Reported measurements

TlPS3 (Immm, Z = 4, diffraction) | experimental | volume of the conventional unit cell 493 Å³
TiAu4 (D1a, I4/m, Z = 2) | experimental | volume of the conventional unit cell 166 Å³
Sm2O3 (D5_3 (bixbyite type), Ia-3, Z = 16, diffraction) | experimental | volume of the conventional unit cell 1280 Å³
BaAlGe (P-6m2, 3 atoms per cell, experimental lattice constant quoted from Evans et al.) | experimental | volume of the conventional unit cell 84 Å³
HfV2 (Fd-3m, 24 atoms per cell, diffraction) | experimental | volume of the conventional unit cell 403 Å³
ScAgSn (P-62m, Z = 3, X-ray diffraction) | experimental | volume of the conventional unit cell 188 Å³
HCO2 (P21/c, 16 atoms per cell, 228 K, diffraction) | experimental | volume of the conventional unit cell 155 Å³
AgTe6Mo6 (C2/m, 26 atoms per cell, diffraction) | experimental | volume of the conventional unit cell 640 Å³
PrNi5 (P6/mmm, Z = 1, diffraction) | experimental | volume of the conventional unit cell 85 Å³
Mg3Ce (BiF3 type, Fm-3m, 16 atoms per cell, X-ray diffraction) | experimental | volume of the conventional unit cell 409 Å³
CrSi2 (C40, P6222, Z = 3) | experimental | volume of the conventional unit cell 107 Å³
YS (cubic, Fm-3m, 8 atoms per cell) | experimental | volume of the conventional unit cell 166 Å³
C4H12O3N6 (P-1, Z = 2, 184 K, diffraction) | experimental | volume of the conventional unit cell 450 Å³
In2O3 (C-rare earth, Ia-3, Z = 16, 298 K) | experimental | volume of the conventional unit cell 1040 Å³
Lu (P63/mmc, 2 atoms per cell, 293 K) | experimental | volume of the conventional unit cell 58 Å³
Y7Rh3 (D10/2 (Th7Fe3 type), P63mc, Z = 2) | experimental | volume of the conventional unit cell 515 Å³
PrAlO3 (R-3c, hexagonal axes, 30 atoms per cell) | experimental | volume of the conventional unit cell 320 Å³
CaMnSi (P4/nmm, Z = 2, diffraction) | experimental | volume of the conventional unit cell 125 Å³
C7H6N2O5 (Cc, 80 atoms per cell, diffraction) | experimental | volume of the conventional unit cell 835 Å³
H7C2NCl (P21/c, 44 atoms per cell, 100 K, diffraction) | experimental | volume of the conventional unit cell 407 Å³
K2SO4 (Pnma, 28 atoms per cell, diffraction) | experimental | volume of the conventional unit cell 434 Å³
C3H6O5N6 (P21/c, Z = 4, 173 K, diffraction) | experimental | volume of the conventional unit cell 771 Å³
Bi2Rh (P21/c, Z = 4, diffraction) | experimental | volume of the conventional unit cell 290 Å³
TeO3 (R-3c, hexagonal axes, 24 atoms per cell, powder X-ray diffraction) | experimental | volume of the conventional unit cell 271 Å³
BiPS4 (Ibca, 96 atoms per cell, diffraction) | experimental | volume of the conventional unit cell 2320 Å³
FeSc2S4 (normal cubic spinel, Fd-3m, 56 atoms per cell, single crystal, 300 K, single-crystal X-ray diffraction) | experimental | volume of the conventional unit cell 1160 Å³
Na (Im-3m, 2 atoms per cell, diffraction) | experimental | volume of the conventional unit cell 79 Å³
NaAgF4 (I4/mcm, Z = 4, diffraction) | experimental | volume of the conventional unit cell 324 Å³
UCo2Ge2 (LT, ThCr2Si2 type, I4/mmm, Z = 2) | experimental | volume of the conventional unit cell 159 Å³
TlBi2 (hexagonal AlB2-type, P6/mmm, Z = 1, powder XRD) | experimental | volume of the conventional unit cell 94 Å³
C2S3 (P21/c, Z = 4, 293 K, diffraction) | experimental | volume of the conventional unit cell 381 Å³
Ba8Bi4H2O (I4/mmm, Z = 2, X-ray diffraction) | experimental | volume of the conventional unit cell 1030 Å³